Formula & Space group & System & lab value & Theory & Remark & Result \\
\hline
Y0.6Hf0.4O1.7 in contact with Ge & - & - & - & r2SCAN meta-GGA & a learned potential made the glass; this method failed its lab check & insulator density 6.639 g/cm³; insulator's optical permittivity 3.904 \\
amorphous HfAl2O5 & - & Sn on Al's site, mean over sites & - & HSE06 hybrid DFT & this method failed its lab check; a learned potential made the glass & effective correlation energy U (charge 0) -1.18 eV \\
Ti3V3Pd2 & Pmm2 & - & - & r2SCAN meta-GGA & - & elastic constant (C11) 253 GPa; elastic constant (C12) 86.9 GPa; elastic constant (C13) 111 GPa; elastic constant (C22) 286 GPa; elastic constant (C23) 91.4 GPa; elastic constant (C33) 267 GPa \\
PdAu2Al6 & Immm & - & - & r2SCAN meta-GGA & - & states at the Fermi level per eV per atom of its element (Pd 4d) 0.11; states at the Fermi level per eV per atom of its element (Au 5d) 0.063; states at the Fermi level per eV per atom of its element (Al 3p) 0.35 \\
NbSb4 & C2/c & - & - & HSE06 hybrid DFT & - & density of states within about 0.2 eV of the Fermi level 0.378 states/eV per atom \\
ZrNb3N4 & Pm-3m & - & - & r2SCAN meta-GGA & - & volume 11.1 Å³ per atom \\
ordered Ga0.4Al0.6As0.8Sb0.2 (010) & Imm2 & film 8.2 angstroms in thickness & - & r2SCAN meta-GGA & - & surface electron affinity 4.03 eV \\
Cd3Mn3S2Se4 & P-3m1 & - & - & PBEsol+DMFT & not the ground state & largest lasting moment of a d shell in the paramagnet 4.418 μB; largest instantaneous moment of a d shell 4.468 μB \\
LaCeY2N4 & P2/m & - & - & r2SCAN meta-GGA & - & mean Bader basin volume (La) 18.8 Å³; mean Bader basin volume (Ce) 17.9 Å³; mean Bader basin volume (Y) 13.6 Å³; mean Bader basin volume (N) 16.1 Å³ \\
CV2 & P-3m1 & - & - & PET-OMat-S (machine-learned potential) & without LO-TO splitting & highest zone-center phonon 661 cm⁻¹ \\
Nb3W & Fm-3m & - & - & r2SCAN meta-GGA & - & states at the Fermi level 1.06 per eV per atom \\
layered perovskite strontium pyroniobate & Cmc21 & Sr diffusion via vacancies, ion charge: 2, path: the easiest that leads in all three directions & - & r²SCAN on a learned potential's paths & - & migration barrier in all three directions 3.16 eV \\
CSe2 & Pbcn & - & - & GW (G₀W₀@HSE06) & - & calculated band gap 4.85 eV \\
C14H18Br2At2N2 & P-1 & - & - & r2SCAN meta-GGA & - & longest distance from C to its first shell of neighbours 1.490 Å \\
VNiGa & P63/mmc & - & - & HSE06 hybrid DFT & - & calculated band gap 0.00 eV \\
LiSr2AlSi2 & Ibam & - & - & r2SCAN meta-GGA & - & field gradient Vzz (Si) -1.68 ×10²¹ V/m²; field gradient's asymmetry (Si) 0.77 \\
LuCu3Al2 & Cmmm & - & - & r2SCAN meta-GGA & - & absorption of a small sphere in water (400 to 700 nm) 19 μm²/μm³; absorption of a small sphere in water (700 to 1350 nm) 6.8 μm²/μm³ \\
antiperovskite Y3SnC & - & neutral vacancy on the C sublattice (V_C), C-rich & - & r2SCAN meta-GGA & - & formation energy 2.33 eV \\
K3TiTe3 (203) & Cmce & - & - & r²SCAN+rVV10 & - & surface energy 0.28 J/m² \\
corundum (alumina) & - & La-vacancy pair (La_Al–V_Al) & - & HSE06 hybrid DFT & La_Al–v_Al(+2) can rearrange into a lower defect; the host may rearrange around La_Al–v_Al(+2); La_Al–v_Al can rearrange into a lower defect; v_Al(+3) can rearrange into a lower defect; the host may rearrange around v_Al(+3); v_Al can rearrange into a lower defect & binding energy (positive if they attract) (Fermi level at the valence band's top) 0.62 eV \\
CsCuZrS3 & Cmcm & - & band gap = 1.42 eV (diffuse reflectance) & r²SCAN + SOC & - & r2SCAN gap with the coupling 0.87 eV \\
BaAu2SnSeS3 & P1 & - & - & HSE06 + SOC & - & undoped Seebeck coefficient (best conducting, 900 K) 304 μV/K; undoped Seebeck coefficient (second, 900 K) 65 μV/K; undoped Seebeck coefficient (third, 900 K) -470 μV/K \\
CaLa4Te5 & I4/mmm & - & - & r²SCAN+rVV10 & - & colour CIELAB (L*) 46; colour CIELAB (a*) 12; colour CIELAB (b*) 1; colour CIELAB (C*) 12 \\
Sr3Ag2Zn2Sb4 & P-3m1 & - & - & HSE06 hybrid DFT & doubtful: it includes the strain energy of another functional's geometry & formation energy -0.73 eV per atom \\
RbCuZrTeS2 & Cmcm & - & - & r²SCAN+rVV10 & - & volume 26.3 Å³ per atom \\
BaFe3As3 & P21/m & - & - & r2SCAN meta-GGA & - & magnetic moment 1.10 μB per atom \\
Li2SrSiO4 & I-42m & - & - & r2SCAN meta-GGA & - & magnetic moment 0.00 μB per atom \\
CaAs2O6 & P-31m & As-site W (W_As) & - & r²SCAN with HSE06 band edges & further charges may be stable & zero phonon line (hole capture at charge 0) 3.68 eV \\
tetragonal strontium magnesium molybdate & - & valence-band holes & - & r²SCAN + SOC & - & Seebeck coefficient at 300 K (doping 1e+18 per cm³) 744 μV/K; Seebeck coefficient at 300 K (doping 1e+19 per cm³) 545 μV/K; Seebeck coefficient at 300 K (doping 1e+20 per cm³) 347 μV/K; Seebeck coefficient at 300 K (doping 1e+21 per cm³) 156 μV/K \\
hcp Cd & P63/mmc & - & - & DFT-LDA & doubtful: it relaxed to a cell whose proportions differ from the given one's by over 8% & lowest optical phonon at the zone centre (negative if imaginary) 43.33 cm⁻¹ \\
Li2PtAl & F-43m & - & - & AM05 & - & bulk modulus 91 GPa \\
Ag2IrF8 & C2/m & - & - & r²SCAN+rVV10 & - & calculated band gap with spin-orbit coupling 0.00 eV \\